{"compound": "rock-salt KBr", "space_group": "Fm-3m", "method": "GGA-PBE", "average linear thermal expansion coefficient at 300 K [ppm/°C]": 43.60, "mean Gruneisen parameter ⟨γ⟩ (300 K)": 1.634, "heat capacity at 300 K under constant pressure [J/(mol K)]": 52.32, "entropy S at T = 298.15 K [J/(mol K)]": 99.44, "experimental value": "linear thermal expansion coefficient = 40 10⁻⁶/K (from volume expansion, one third of beta), Grüneisen parameter = 1.43 (adiabatic decompression), heat capacity = 52.3 J/(mol K) (300 K), standard entropy = 95.9 J/(mol K) (298.15 K, evaluated compilation)"}
{"compound": "2H-aluminum phosphide (AlP)", "method": "GGA-PBEsol", "average linear thermal expansion coefficient at 300 K [ppm/°C]": 2.602, "mean Gruneisen parameter ⟨γ⟩ (300 K)": 0.405, "heat capacity at 300 K under constant pressure [J/(mol K)]": 41.36, "entropy S at T = 298.15 K [J/(mol K)]": 42.96, "experimental value": "AlP (F-43m): linear thermal expansion coefficient = 4.5 10⁻⁶/K (300 K), heat capacity = 42.04 J/(mol K) (298.15 K); AlP (zincblende, F-43m): standard entropy = 47.3 J/(mol K) (298.15 K)"}